Simulation summary

HSE gives SrCa2IrO5 (space group Immm) a calculated minimum direct band gap of 0.95 eV.

GW (G₀W₀@r²SCAN) predicts that tetragonal thallium indium diselenide (space group I4/mcm) has a calculated minimum direct band gap of 1.55 eV, a QP weight at the VBM of 0.77, a renormalisation factor Z at the conduction-band minimum of 0.81, a calculated energy gap including spin-orbit interaction of 1.33 eV and a calculated min. direct gap (incl. SOC) of 1.33 eV. In the lab, it shows a smallest direct gap of 1.36 eV (TlSe type, single crystal, forbidden direct transition fit, optical absorption) and a band gap of 1.18 eV (300 K, optical absorption edge).

r²SCAN+rVV10 predicts that C22H18F4I2N2S2 (space group P-1) has a calculated minimum direct band gap of 2.74 eV and a calculated energy gap including spin-orbit interaction of 2.70 eV.

HSE predicts that LaMoN3 (space group P21/m) has a calculated minimum direct band gap of 2.35 eV and a calculated energy gap including spin-orbit interaction of 2.33 eV.

HSE predicts that Tl2TiBrCl5 (space group I4mm) has a calculated minimum direct band gap of 3.01 eV, a calculated energy gap including spin-orbit interaction of 2.69 eV and a calculated min. direct gap (incl. SOC) of 2.92 eV.

HSE predicts that C10H9N3O2 (space group P-1) has a calculated minimum direct band gap of 2.71 eV and a calculated energy gap including spin-orbit interaction of 2.69 eV.

HSE predicts that K2FeGeTe4 (space group I-42m) has a calculated minimum direct band gap of 1.50 eV.

HSE predicts that Ca5Al2Sb6 (space group Pbam) has a calculated minimum direct band gap of 0.63 eV. Experimentally, Ca5Al2Sb6 (Pbam) has an optical gap of 0.65 eV (Ca5Ga2As6 type, optical absorption).

r²SCAN+rVV10 predicts that CsLaVSe4 (space group P21/m) has a calculated minimum direct band gap of 0.32 eV.

HSE predicts that TlCu7S4 (space group P4/n) has a calculated minimum direct band gap of 1.83 eV, a calculated energy gap including spin-orbit interaction of 1.57 eV and a calculated min. direct gap (incl. SOC) of 1.76 eV.

HSE gives GdLuO3 (space group Pba2) a calculated minimum direct band gap of 5.27 eV and a calculated energy gap including spin-orbit interaction of 5.16 eV.

r²SCAN predicts that Na2HgF6 (space group Pnnm) has a calculated minimum direct band gap of 2.01 eV and a calculated energy gap including spin-orbit interaction of 1.20 eV.

HSE predicts that AgMnBr3 (space group C2/m) has a calculated minimum direct band gap of 3.48 eV.

r²SCAN+rVV10 predicts that NbO(SeO3)F (space group P2_1/c) has a calculated minimum direct band gap of 3.12 eV.

HSE predicts that Cs4USe4 (space group I-42m) has a calculated minimum direct band gap of 2.96 eV.

r²SCAN predicts that Rb2NaAsO4 (space group P2_1/m) has a calculated minimum direct band gap of 4.42 eV.